Simulation summary

Within r2SCAN with HSE06 band edges, a Zn monovacancy (VZn) in ZnGa3ON3 (P1) (site at 0.16 0.82 0.25, multiplicity 1, Wyckoff letter a) is found to have an unpaired-electron count n_unp at a net charge of -1 of 1 and an unpaired-electron count n_unp at a net charge of -2 of 0.00.
Li3PtRh3O8 (R-3m) was studied in r2SCAN, where its effective mass of electrons in the (001) plane equals 1.1 mₑ and its effective electron mass in the c direction equals 1.5 mₑ.
Within r2SCAN+rVV10, BaSrGeSe4 (P2_1/m) is found to have a ΔEf of -1.6 eV/atom.
Within HSE06+D3(BJ), W2ReS6 (P-6m2) is found to have a mean density of states in a window of roughly ±0.2 eV centred on EF of 0.312 states/eV per atom.
Within r2SCAN + SOC, C7H7NO3 (P-1) is found to have a SOC-induced valence-band spin splitting of 0.00 meV, a valence-band spin-splitting coefficient α of 0.00 eV Å, a conduction-electron spin splitting of 0.00 meV and a spin-splitting strength α in the conduction band of 0.00 eV Å.
Within r2SCAN, TaAlB4 (Immm) is found to have a C44 of 126 GPa, a C55 of 174 GPa and a C66 of 207 GPa.
CuZr4Se8 (F-43m) was studied in r2SCAN, where its reflectivity (450 nm) equals 30 %, its reflectivity (550 nm) equals 37 %, its reflectivity (633 nm) equals 43 % and its reflectivity (650 nm) equals 43 %.
Within r2SCAN, Sc2AgC (R-3m) is found to have a d ln M/d ln V of 1.43 and a bulk modulus of 85.8 GPa.
A (3 3 1)-oriented surface of cubic HfO2 (Fm-3m) (O-terminated, with Hf beneath, from the bulk band edges) was studied in HSE06, where its E_vac − E_VBM equals 6.8 eV.
Within r2SCAN, LaPdCu4 (Cmmm) (remark: without LO-TO splitting) is found to have a maximum zone-center phonon frequency (no LO-TO splitting) of 259 1/cm.
Sr2CaZn (P4mm) was studied in r2SCAN, where its mass per unit volume equals 3.00 g/cm3.
Measurements on unstrained Sb2Te3 (rhombohedral, R-3m) find a highest zone-centre phonon of 165 cm⁻¹ (Raman spectroscopy). Within rVV10, α-Sb2Te3 ([1-100]–[11-20] shear strain: +3.6%) (remark: without LO-TO splitting) is found to have a maximum zone-center phonon frequency (no LO-TO splitting) of 155 1/cm.
Fe3PtP4 (Pm) was studied in r2SCAN, where its Fe-3d N(EF) per eV per Fe atom equals 0.26, its Pt-5d N(EF) per eV per Pt atom equals 0.071 and its P-3p N(EF) per eV per P atom equals 0.074.
InGaSe (P-3m1) was studied in r2SCAN+rVV10, where its total magnetic moment per atom equals 0.0 μB per atom.
Pb2O3 (P2_1/c) was studied in optB86b-vdW, where its lattice constant a equals 7.611 Å, its cell parameter along the b axis equals 5.713 Å, its c-axis length equals 7.858 Å and its lattice parameter β equals 112.93 degrees.
CuAlSeS (Cc) was studied in r2SCAN (remark: signs depend on the cell's orientation), where its piezoelectric polarisation per unit strain, e11 equals -0.13 C/m², its piezoelectric polarisation per unit strain, e12 equals -0.02 C/m², its piezoelectric polarisation per unit strain, e13 equals -0.02 C/m², its piezoelectric polarisation per unit strain, e15 equals -0.10 C/m², its piezoelectric polarisation per unit strain, e24 equals 0.10 C/m² and its piezoelectric polarisation per unit strain, e26 equals 0.00 C/m².
Within r2SCAN, SrLa5Sn3 (P63/mcm) is found to have a local magnetic moment on Sn of -0.06 Bohr magnetons.
The (001) surface of TaNb2 (I4/mmm) (4.9 Å film) was studied in PBEsol, where its work function equals 3.7 eV.
A (1 1 0)-oriented surface of TiTaWAl (P4mm) (9.2 Å thick) was studied in HSE06, where its mean density of states in a window of roughly ±0.2 eV centred on EF equals 0.480 states/eV per atom.
Within HSE06 + SOC, electrons in 2H-AlP is found to have a peak relaxation-time-normalized power factor at room temperature with S at least 100 μV K⁻¹ in absolute value of 23 ×10¹⁰ W/(m K² s).
Pt4Co4Si3Ge (Pm) was studied in HSE06, where its calculated band gap Eg equals 0.0 eV.
Within r2SCAN, Ca4OCl6 (P6_3mc) (remark: signs depend on the cell's orientation) is found to have a piezoelectric polarisation per unit strain, e15 of 0.05 C/m², a piezoelectric polarisation per unit strain, e31 of 0.03 C/m² and a piezoelectric polarisation per unit strain, e33 of -0.14 C/m².
Sc6TeO12 (R-3) was studied in r2SCAN, where its stabilisation energy of the self-trapped hole relative to the delocalised hole equals 0.67 eV and its self-trapped hole level depth equals 1.96 eV.
Ta3W (Pm-3n) was studied in r2SCAN, where its ħω_p equals 3.53 eV, its RMS Fermi velocity equals 2.60 ×10⁵ m/s and its interconnect figure of merit ρλ equals 11.7 ×10⁻¹⁶ Ω m².
Within r2SCAN with HSE06 band edges, a substitutional C impurity at the O site (CO) in Si5O(PO4)6 (R-3) (Wyckoff site 18f, x = 0.08, y = 0.87, z = 0.14) is found to have a photoluminescence linewidth at room temperature for recombination of a valence-band hole with the defect in charge state -1 of 1.03 eV.
Ta2Fe (I4/mmm) was studied in r2SCAN, where its Ta-5d N(EF) per eV per Ta atom equals 0.34 and its Fe-3d N(EF) per eV per Fe atom equals 0.23.
CeY2In3 (P4/mmm) was studied in PBEsol, where its mean density of states in a window of roughly ±0.4 eV centred on EF equals 1.899 states/eV per atom, its degree of spin polarisation around EF equals 31.28 % and its largest local magnetic moment (spin contribution) equals 0.547 Bohr magnetons.
Within r2SCAN, MgMn2Pd5 (I4/mmm) is found to have a N(EF) of 0.26 per eV per atom.
Within r2SCAN, Ba7In3O2 (Cmmm) is found to have a modulus of rigidity of 17.5 GPa, an E-modulus of 44.6 GPa, a ν of 0.27, a mass per unit volume of 5.52 g/cm3, a bulk modulus of 32.9 GPa and a universal elastic anisotropy index of 0.12.
Within r2SCAN, BaTiF6 (R-3m) is found to have an effective mass of electrons in the (001) plane of 10 mₑ and an effective electron mass in the c direction of 12 mₑ.
SmTaO4 (C2/c) was studied in HSE06 (remark: 4f moments left out), where its total magnetic moment per atom equals 0.0 μB per atom.
Within HSE06, TiIrRhAl (I-4m2) is found to have a softest optical mode frequency at q = 0 (negative if unstable) of 143.7 1/cm.